r²SCAN predicts that TiTaAl2 (Cmmm) has an a-axis length of 5.625 Å, a unit cell dimension b of 8.209 Å, a cell length c of 2.820 Å, a ρ of 7.212 g cm⁻³ and a ⟨dNN⟩ of 2.812 Å. GGA-PBEsol predicts that a nickel-for-cobalt substitution (site 2 of 2) in tetragonal MnFeCo2 (I-4m2) (6.25% Ni) (remark: doubtful) has an a-axis length of 3.471 Å, a cell length c of 6.967 Å, a mean dopant–neighbour distance over the 12 closest atoms of 2.466 Å and a relative change in volume per atom of 0.156 %. GGA-PBEsol predicts that tetragonal Mn2FeAl (P4/mmm) has an a-axis length of 3.884 Å, a cell length c of 3.063 Å, a ρ of 6.923 g cm⁻³, a ⟨dNN⟩ of 2.473 Å and a mean nearest-neighbour (NN) distance of aluminum for a coordination number of 12 of 2.564 Å. r²SCAN predicts that monoclinic Sc2Mn2Ga2C (C2/m) has an a-axis length of 10.40 Å, a unit cell dimension b of 3.312 Å, a cell length c of 7.006 Å, a ρ of 5.779 g cm⁻³, a ⟨dNN⟩ of 2.143 Å and a cell angle beta (conventional cell) of 123.3 °. GGA-PBEsol gives tetragonal Pt3Ni2Au (P4/mmm) (at 7.5 GPa) an a-axis length of 2.711 Å, a cell length c of 11.02 Å, a ρ of 18.45 g cm⁻³, a ⟨dNN⟩ of 2.584 Å, a shortest Pt–neighbor distance in the first coordination shell of 2.555 Å and a largest Pt–ligand distance in the first coordination shell of 2.844 Å. r²SCAN gives cubic NiAl2 (Fm-3m) an a-axis length of 5.639 Å, a ρ of 4.173 g cm⁻³, a ⟨dNN⟩ of 2.442 Å and a mean nearest-neighbour (NN) distance of nickel for a coordination number of 8 of 2.442 Å. r²SCAN predicts that tetragonal CdSn4Te5 (I4/mmm) has an a-axis length of 4.472 Å, a cell length c of 31.43 Å, a ρ of 6.474 g cm⁻³ and a ⟨dNN⟩ of 3.104 Å. r²SCAN predicts that monoclinic Ba2V3O9 (P2_1) (-1% biaxial strain in the (001) plane) has an a-axis length of 8.231 Å, a unit cell dimension b of 5.838 Å, a cell length c of 9.383 Å, a ρ of 4.612 g cm⁻³, a ⟨dNN⟩ of 1.833 Å and a shortest Ba–neighbor distance in the first coordination shell of 2.613 Å. As measured, Ba2V3O9 (P21) has a = 8.117, b = 5.97, c = 9.29 Å (single crystal, single-crystal diffraction, on the paper's own axes). RPBE predicts that rock-salt SrS (Fm-3m) has an a-axis length of 6.136 Å. In experiments on SrS (Fm-3m), a = 6.02 Å (298 K). r²SCAN predicts that trigonal Ga6N4PAs (P3m1) has an a-axis length of 3.423 Å, a cell length c of 17.03 Å, a ρ of 5.577 g cm⁻³ and a ⟨dNN⟩ of 2.035 Å. r²SCAN predicts that karrooite (MgTi2O5) (Cmcm) has an a-axis length of 3.729 Å, a unit cell dimension b of 9.724 Å, a cell length c of 10.01 Å, a ρ of 3.659 g cm⁻³ and a ⟨dNN⟩ of 1.886 Å. When MgTi2O5 (Cmcm) is measured, a = 3.745, b = 9.728, c = 9.99 Å (diffraction, on the paper's own axes) and the density is 3.58 g/cm³. GGA-PBEsol predicts that a nitrogen-for-oxygen substitution (3-fold site) in rhombohedral Mn5O8 (R-3m) (1 in 16) has an a-axis length of 5.683 Å, a cell length c of 14.39 Å, a mean dopant–neighbour distance over the 3 closest atoms of 1.872 Å and a relative change in volume per atom of 0.767 %. HSE06+D3 gives monoclinic AuS (C2/m) an a-axis length of 8.411 Å, a unit cell dimension b of 3.500 Å, a cell length c of 6.306 Å, a ρ of 8.406 g cm⁻³, a ⟨dNN⟩ of 2.307 Å and a cell angle beta (conventional cell) of 102.9 °. r²SCAN gives orthorhombic Rh4CuAl3 (Pmmm) an a-axis length of 2.971 Å, a unit cell dimension b of 4.194 Å, a cell length c of 8.389 Å, a ρ of 8.834 g cm⁻³, a ⟨dNN⟩ of 2.542 Å and a mean nearest-neighbour (NN) distance of rhodium for a coordination number of 8 of 2.570 Å. GGA-PBEsol predicts that trigonal LiGaPb2O6 (P-31m) has an a-axis length of 5.390 Å and a cell length c of 4.709 Å. r²SCAN gives BaAuAg (C2/m) (-0.75% uniaxial strain along [100]) an a-axis length of 11.84 Å, a unit cell dimension b of 4.876 Å, a cell length c of 8.354 Å, a ρ of 8.516 g cm⁻³, a ⟨dNN⟩ of 3.007 Å and a shortest Au–neighbor distance in the first coordination shell of 2.796 Å.